[vdW-DF2] layered LiVO2 in R-3m: vL = 7.22 km s⁻¹, vT = 4.12 km s⁻¹, T_Debye = 637 K
[r2SCAN+rVV10] Al0.47B0.34Si0.19O1.478N0.078 glass (remark: a learned potential made the glass): vL = 6.67 km s⁻¹, transverse sound velocity vt = 3.85 km s⁻¹
[LAK] alpha-stannous sulfide in Pnma, no. 62: vL = 2.89 km s⁻¹, vT = 1.70 km s⁻¹, T_Debye = 179 K; vs expt.: longitudinal speed of sound = 3715 m/s (ultrasonic pulse echo), transverse speed of sound = 1701 m/s, or 1.701 km/s (ultrasonic pulse echo), Debye temperature = 270 K (orthorhombic, 80 K)
[revPBE+D3] L12 ZrRh3 in Pm-3m: vL = 6.07 km s⁻¹, vT = 3.43 km s⁻¹, T_Debye = 459 K; vs expt.: Debye temperature = 436 K (calorimetric)
[r2SCAN+rVV10] 71SiO2-19.4K2O-9.7B2O3 glass (mol%) (remark: a learned potential made the glass): vL = 4.43 km s⁻¹, transverse sound velocity vt = 2.58 km s⁻¹
[DFT (LDA)] tetragonal BaMn2Sb2 in I4/mmm, no. 139: vL = 3.42 km s⁻¹, vT = 1.81 km s⁻¹, T_Debye = 209 K; vs expt.: Debye temperature = 207 K (tetragonal ThCr2Si2-type, calorimetric, PPMS calorimetry)